Computed values

[GGA-PBEsol] BaCaPCl [R3m, No. 160]: minimum optical phonon frequency ω_min at the Γ point (imaginary modes negative) = 88.06 cm⁻¹, direction-averaged optical dielectric constant = 5.900, average lattice thermal conductivity at 300 K = 1.237 W/(m K), lattice thermal conductivity κ⊥ (normal to c) at 300 K = 1.500 W/(m K), κL along the c axis at 300 K = 0.711 W/(m K), Tr(κL)/3 at 300 K with zero isotopic mass variance = 1.241 W/(m K)
[MACE-MPA-0 (machine-learned potential)] K2CuF2Br2 [C2/m, No. 12]: minimum optical phonon frequency ω_min at the Γ point (imaginary modes negative) = -46.06 cm⁻¹
[GGA-PBEsol] Ni2Ag2Zn [I4/mmm, No. 139]: minimum optical phonon frequency ω_min at the Γ point (imaginary modes negative) = 96.05 cm⁻¹
[GGA-PBEsol] Ta2Mo5 [I4/mmm]: minimum optical phonon frequency ω_min at the Γ point (imaginary modes negative) = 76.64 cm⁻¹
[r²SCAN+D3(BJ)] carbon disulphide [P4_2/mnm, No. 136]: minimum optical phonon frequency ω_min at the Γ point (imaginary modes negative) = 53.86 cm⁻¹
[HSEsol] Nb3TiMo4 [P4/mmm, No. 123]: minimum optical phonon frequency ω_min at the Γ point (imaginary modes negative) = 41.82 cm⁻¹
[PET-OMat-S (machine-learned potential)] TaPd2 [Immm], +2.4% biaxial strain in the (001) plane: minimum optical phonon frequency ω_min at the Γ point (imaginary modes negative) = 104.0 cm⁻¹
[GGA-PBEsol] Ba2OsBiO6 [R-3, No. 148], uniaxially strained by -1.5% along [1-100] (remark: not the ground state; doubtful: the cells may differ in a second way, such as a distortion that only some of them made, so their differences needn't come from the stated change): minimum optical phonon frequency ω_min at the Γ point (imaginary modes negative) = 17.99 cm⁻¹
[r²SCAN] MgAl2TiO6 [R3, No. 146], uniaxially strained by -3.6% along [0001]: minimum optical phonon frequency ω_min at the Γ point (imaginary modes negative) = 263.4 cm⁻¹
[GGA-PBEsol] CdPbF6 [R-3, No. 148], in the MgPbF6 lattice: minimum optical phonon frequency ω_min at the Γ point (imaginary modes negative) = 84.79 cm⁻¹
[r²SCAN+D3(BJ)] C8H9NSe [P-1, No. 2], at 0.5 GPa: minimum optical phonon frequency ω_min at the Γ point (imaginary modes negative) = 53.09 cm⁻¹
[HSE] Cs2SnClBr5 [I4mm, No. 107]: minimum optical phonon frequency ω_min at the Γ point (imaginary modes negative) = 22.69 cm⁻¹
[PET-OMAD-S+D3(BJ) (machine-learned potential)] Cd2Hg3S2Te3 [R3m, No. 160]: minimum optical phonon frequency ω_min at the Γ point (imaginary modes negative) = 10.35 cm⁻¹
[PET-OMat-S+D3(BJ) (machine-learned potential)] Rb4AgI5 [Immm, No. 71]: minimum optical phonon frequency ω_min at the Γ point (imaginary modes negative) = -55.84 cm⁻¹
[r²SCAN] InGa2AlAs4 [C2/m, No. 12]: minimum optical phonon frequency ω_min at the Γ point (imaginary modes negative) = 46.03 cm⁻¹
[GGA-PBEsol] ordered Zr0.75Hf0.25N [Pmm2, No. 25]: minimum optical phonon frequency ω_min at the Γ point (imaginary modes negative) = 152.2 cm⁻¹, electron-phonon coupling strength λ = 0.350, electron mean free path λ (300 K) = 9.733 nm
[EAM (force field)] FeNi3Al4 [P4/mmm], -2.4% biaxial strain in the (100) plane (remark: doubtful: this method may have relaxed the cell to another structure than the given one): minimum optical phonon frequency ω_min at the Γ point (imaginary modes negative) = 81.96 cm⁻¹
[PET-OMat-S+D3(BJ) (machine-learned potential)] TeSe2 [C2, No. 5], uniaxially strained by -2% along [010] (remark: doubtful: it relaxed to a cell whose proportions differ from the given one's by over 8%): minimum optical phonon frequency ω_min at the Γ point (imaginary modes negative) = 72.56 cm⁻¹
[r²SCAN+D3(BJ)-ATM] lithia [P4_2/mnm, No. 136], biaxially strained by -2.4% in the (110) plane: minimum optical phonon frequency ω_min at the Γ point (imaginary modes negative) = 116.7 cm⁻¹, direction-averaged optical dielectric constant = 2.811, static refractive index n(0) averaged over directions = 1.677; vs experiment: unstrained Li2O (Fm-3m): electronic permittivity 2.68 (infrared reflectivity), refractive index 1.64 (at 590 nm)
[GGA-PBEsol] Ti3VC2Si2 [Pm, No. 6]: minimum optical phonon frequency ω_min at the Γ point (imaginary modes negative) = 191.9 cm⁻¹, electron-phonon coupling strength λ = 0.369, electron mean free path λ (300 K) = 5.877 nm
[GGA-PBEsol] HfTaZn2 [P4/mmm]: minimum optical phonon frequency ω_min at the Γ point (imaginary modes negative) = 108.0 cm⁻¹, phonon resistivity ρph perpendicular to c at T = 300 K = 16.85 μΩ-cm, c-axis electron-phonon resistivity at 300 K = 39.53 μΩ-cm, electron-phonon coupling strength λ = 0.488, electron mean free path λ (300 K) = 6.092 nm
[PET-MAD-S 1.6 (machine-learned potential)] ScAuAg [I4mm], +2% uniaxial strain along [110], other dimensions held: minimum optical phonon frequency ω_min at the Γ point (imaginary modes negative) = 94.81 cm⁻¹
[HSE] BaCuSn [P4/nmm, No. 129]: minimum optical phonon frequency ω_min at the Γ point (imaginary modes negative) = 46.37 cm⁻¹
[GGA-PBEsol] rubidium arsenide [Fm-3m, No. 225]: minimum optical phonon frequency ω_min at the Γ point (imaginary modes negative) = 48.91 cm⁻¹